Calculated properties

With r2SCAN+rVV10, we obtain for hexagonal YGa₂ (0001) deposited on rock-salt MgO (100) (remark: this method failed a lab check: work of separation) a separation work of 0.684 J/m².
Calculations on FeWO3F2 [Cmcm] with r2SCAN+U yield a mean combined spin moment of each Fe atom and the polarization it induces of 4 Bohr magnetons.
Calculations on monoclinic PaSiO₄F [C2/m, no. 12] with r2SCAN yield a mean atoms-in-molecules (AIM) basin volume for Pa of 14.8 Å3, a mean atoms-in-molecules (AIM) basin volume for Si of 2.9 Å3, a mean atoms-in-molecules (AIM) basin volume for O of 15.8 Å3 and a mean atoms-in-molecules (AIM) basin volume for F of 14.5 Å3.
With r2SCAN+rVV10, we obtain for tetragonal Nb₂Ni [P4/nmm, no. 129] an average DOS within approximately ±0.2 eV of the Fermi level of 0.919 states/eV per atom.
With r2SCAN, we obtain for Aurivillius-phase strontium bismuth tantalate [Cmc2₁, no. 36] (remark: signs depend on the cell's orientation) a second-harmonic generation coefficient d33 of -4.43 pm/V, a second-harmonic generation coefficient d32 of -2.66 pm/V and a second-harmonic generation coefficient d31 of 0.41 pm/V.
Calculations on orthorhombic silver(III) oxide [Fdd2, no. 43] (+3% [001] uniaxial strain) with SevenNet-l3i5+D3(BJ) (machine-learned potential) yield a lowest optical phonon frequency at Γ (imaginary shown as negative) of 92.86 1/cm.
Calculations on Mn2FeGa3 [P4/mmm] with PBEsol+DMFT yield a long-time d-shell moment in the paramagnet (maximum over sites) of 2.752 Bohr magnetons and an instantaneous d-shell moment (maximum over sites) of 3.107 Bohr magnetons.
Calculations on Ti2TaAl [P4/mmm] with HSE12s yield a calculated bandgap of 0.00 eV.
Calculations on ScTiCu2Si2 [P21/m] with r2SCAN yield a calculated bandgap of 0.00 eV.
With r2SCAN, we obtain for an orthorhombic Co₃Ga₂Ge₂(114) slab [Immm, no. 71] a vacuum work function of 4.70 eV.
Calculations on trigonal LiMnCrF₆ [P3̄1c, no. 163] with r2SCAN+U yield a lithium electric field gradient (V_zz) of 0.034 ×10²¹ V/m², a η of the EFG at Li of 0.00, a Li NQCC (absolute value) of 0.033 MHz, a highest nuclear quadrupole resonance frequency of lithium of 0.016 MHz, a manganese electric field gradient (V_zz) of 3.08 ×10²¹ V/m² and a η of the EFG at Mn of 0.00.
Calculations on tetragonal ReRh₅Ni₂ [I4/mmm, no. 139] with PBEsol yield a net magnetic moment μ of 0.08 μ_B/atom.
With r2SCAN, we obtain for monoclinic Ba₃Cu₄Si₄ [C2/m, no. 12] a bulk modulus of 42 GPa.
Calculations on ZnPtTeO6 [P-31c] with r2SCAN yield a convex hull distance ΔE_hull of 9 meV per atom, a cohesive energy E_c of 3.99 eV per atom, a ρ_calc of 7.91 g/cm^3 and an E_form (SOC) of -1.049 eV per atom.
In the lab, C10H6O6 (C2/c) shows a = 13.226, b = 6.747, c = 10.358 Å (296 K, X-ray diffraction, on the paper's own axes). Calculations on C10H6O6 [C2/c] (at 6 GPa) with HSE06+D3 (remark: doubtful: two programs disagree under rVV10) yield a b-axis lattice constant of 6.368 Å and a c-axis length of 9.464 Å.
With r2SCAN, we obtain for Sc2ZrO5 [P63/mmc] a net magnetic moment μ of 0.00 μ_B/atom.
With r2SCAN+D3(BJ), we obtain for trigonal InBiCl₆ [P312, no. 149] a ρ_calc of 3.793 g/cm^3, an avg. NN distance r_NN of 2.560 Å, a unit-cell edge length a of 6.695 Å, a c-axis length of 6.050 Å and an average distance from the Bi site to its 6 nearest neighbors of 2.725 Å.
Calculations on monoclinic FeCo₂Si₅ [C2/m, no. 12] (treated as non-magnetic) with r2SCAN yield a mean atomic volume of 11.9 Å³ per atom.
With r2SCAN, we obtain for tetragonal ZrNb₄Mn₅ [P4/mmm, no. 123] a partial DOS of Zr 4d states at E_F per eV and Zr atom of 0.70, a partial DOS of Nb 4d states at E_F per eV and Nb atom of 0.39 and a partial DOS of Mn 3d states at E_F per eV and Mn atom of 0.42.
With r2SCAN, we obtain for CsCr3V2Se8 [C2/m] a calculated minimum direct band gap of 0.37 eV.
With r2SCAN+U, we obtain for NiHfF6 [R-3] (at 300 K) a percentage ratio of third-order to harmonic forces under classical thermal sampling of 20, a four-phonon scattering as a percentage of all scattering of heat-carrying phonons of 15 and an off-diagonal contribution to lattice thermal conductivity in percent of 8.
Calculations on monoclinic BaAm(PO₄)₂ [C2/c, no. 15] with r2SCAN yield a convex hull distance ΔE_hull of 0.0 meV per atom, a cohesive energy E_c of 5.72 eV per atom, a ρ_calc of 6.11 g/cm^3 and an E_form (SOC) of -2.933 eV per atom.
With PBEsol, we obtain for hexagonal NpAl₂ [P6/mmm, no. 191] a mean atomic volume of 18.1 Å³ per atom.
With HSE06, we obtain for CaGeO3 wollastonite [P-1] a high-frequency dielectric constant of 2.83, a refractive index of 1.68, a birefringence of 0.026, a below-gap reflectance of 0.065 and an electronic polarizability α_e of 6.54 Å³ per formula unit.